When holes in Mg5Si2O8F2 (space group P21/c) is calculated with r²SCAN with spin–orbit coupling, the largest ratio of power factor to scattering time at 300 K is 9.1 ×10¹⁰ W/(m K² s), the largest ratio of power factor to scattering time at 600 K is 12 ×10¹⁰ W/(m K² s) and the largest ratio of power factor to scattering time at 900 K is 13 ×10¹⁰ W/(m K² s).

When claudetite (As2O3) (space group P21/c) is calculated with r²SCAN+rVV10 and r²SCAN, the strongest infrared line wavenumber is 616 1/cm, the intensity of the strongest IR band is 1077 km/mol, the total IR intensity is 3810 km/mol and the highest polar LO phonon frequency is 857 1/cm.

When C₁₈H₃₀Br₂N₆O₈ (space group P-1) is calculated with r²SCAN+rVV10, the hull distance is 189 meV/atom, the cohesive energy of the solid is 4.50 eV/atom and the mass density is 1.80 g cm⁻³.

We ran r²SCAN+rVV10 on UAg₂Na₂Te₄ (space group C2/m) and found that its unsigned on-site spin magnetic moment (U, w/ SOC) is 2.09 μ_B.

When half-Heusler PtDySb (T = 300 K) is calculated with r²SCAN, the phonon frequency below which 50% of the heat is carried is 53 1/cm and the phonon frequency below which 90% of the heat is carried is 132 1/cm.

Experimentally, MnO2 (P42/mnm) has a volume of 9.24 Å³/atom (diffraction). We ran r²SCAN+U on MnO2 (space group Pa-3) and found that its V/N is 8.6 Å^3/atom.

When Cs3NaU2Se6 (space group C2/m) is calculated with r²SCAN+rVV10, the current spin polarisation P is 100 %.

We ran AM05 on Os₆BSi₂ (space group P-62m) (with the lattice vectors of Fe₆BSi₂) and found that its mean density of states in a window of roughly ±0.2 eV centred on EF is 0.630 states/eV per atom.

When MnSeO4 (space group Pmn21) is calculated with r²SCAN+U, the average Mn Bader charge is 1.63 e, the average Se Bader charge is 2.98 e and the average O Bader charge is -1.15 e.

We ran r²SCAN with HSE06 band edges on a native oxygen interstitial in Li₅AlO₄ (pentalithium aluminate) (space group Pbca) and found that its unpaired-electron count n_unp at a net charge of +1 is 1, its unpaired-electron count n_unp at a net charge of 0 is 0.00, its unpaired-electron count n_unp at a net charge of -1 is 1 and its unpaired-electron count n_unp at a net charge of -2 is 0.00.

When YTi2Co2 (space group I4/mmm) is calculated with MACE-MPA-0 (machine-learned potential), the bulk elastic modulus is 121 GPa.

We ran r²SCAN on NbBiEu₂O₆ (space group C2/m) and found that its V/N is 14.6 Å^3/atom.

We ran r²SCAN+rVV10 on glassy Si–Se (42 at.% Si and 58 at.% Se) (remark: a learned potential made the glass) and found that its ρ is 3.14 g cm⁻³.

When NaCrP2S6 (space group P21/c) is calculated with r²SCAN shifted to the HSE06 gap, the E_onset (direct absorption, α = 1/μm) is 2.87 eV, the computed E_onset − Eg is 0.01 eV, the E_onset (direct absorption, α = 10/μm) is 3.00 eV, the 589 nm absorption coefficient due to k-conserving transitions is 0.00 per μm and the ideal PCE at 0.5 μm absorber thickness (direct transitions only) is 6.1 %.

We ran r²SCAN shifted to the HSE06 gap on GaInMg₃O₆ (space group R3m) and found that its E_onset (direct absorption, α = 1/μm) is 4.30 eV, its computed E_onset − Eg is 0.50 eV, its E_onset (direct absorption, α = 10/μm) is 5.14 eV, its 589 nm absorption coefficient due to k-conserving transitions is 0.00 per μm and its ideal PCE at 0.5 μm absorber thickness (direct transitions only) is 0.0 %.

We ran r²SCAN+rVV10 on LiMnO₄·3H₂O (space group P6₃mc) and found that its electron eff. mass (ab plane) is 15 mₑ and its electron m* (∥ c) is 17 mₑ.

When Nb3W (space group Pm-3n) is calculated with r²SCAN, the V/N is 17.8 Å^3/atom.

When NiRu3Al4 (space group Im-3m) is calculated with r²SCAN, the mass density is 7.56 g cm⁻³, the signed distance to the hull of all other phases (positive above) is 13 meV/atom, the cohesive energy of the solid is 5.49 eV/atom and the density of states at the Fermi level is 0.44 per eV per atom.

We ran r²SCAN+rVV10 shifted to the HSE06 gap on RbAu3S2 (space group P-3m1) and found that its long-wavelength limit of the optical refractive index n∞ is 2.51, its high-frequency dielectric constant is 6.31, its refractive index n (λ = 589 nm) is 2.76, its birefringence Δn at long wavelengths is 0.250, its Δn at 589 nm is 0.397 and its E_onset (direct absorption, α = 1/μm) is 2.73 eV.

We ran r²SCAN on Ga₂In₄Ca (space group Cmmm) and found that its DOS(EF) is 0.44 per eV per atom.

We ran GGA-PBEsol on AlScYN₃ (space group P3m1) ([0001] axis strained by +2%, remaining dimensions unchanged) and found that its conduction-band effective mass is 0.27 mₑ.

We ran r²SCAN with HSE06 band edges on a missing titanium atom in BaTi₂O₅ (barium dititanate) (space group Pnma) (4c (0.15, 0.25, 0.59)) and found that its (0/+1) thermodynamic transition level above the valence band edge is 1.24 eV, its (0/+1) thermodynamic transition level below the conduction band edge is 3.30 eV, its (−1/0) thermodynamic transition level above the valence band edge is 2.01 eV, its (−1/0) thermodynamic transition level below the conduction band edge is 2.53 eV, its (−3/−1) thermodynamic transition level above the valence band edge is 2.63 eV and its (−3/−1) thermodynamic transition level below the conduction band edge is 1.90 eV.

When Ga₂Au₃Ca₂ (space group Cmcm) is calculated with r²SCAN, the interband imaginary permittivity ε″ at 0.5 eV is 86, the interband imaginary permittivity ε″ at 0.75 eV is 57, the interband imaginary permittivity ε″ at 1 eV is 37, the interband imaginary permittivity ε″ at 1.25 eV is 25, the interband imaginary permittivity ε″ at 1.5 eV is 20 and the interband imaginary permittivity ε″ at 2 eV is 12.

When GaZrSc (space group Fmmm) is calculated with r²SCAN, the elastic tensor component C44 is 13.9 GPa, the elastic tensor component C55 is 75.4 GPa and the elastic tensor component C66 is 52.2 GPa.